monoclinic zirconium oxide, at 10 gigapascals by HSE -> calculated band-gap energy 5.78 eV [measured: ZrO2 (P21/c) at ambient pressure: band gap 5.3 eV]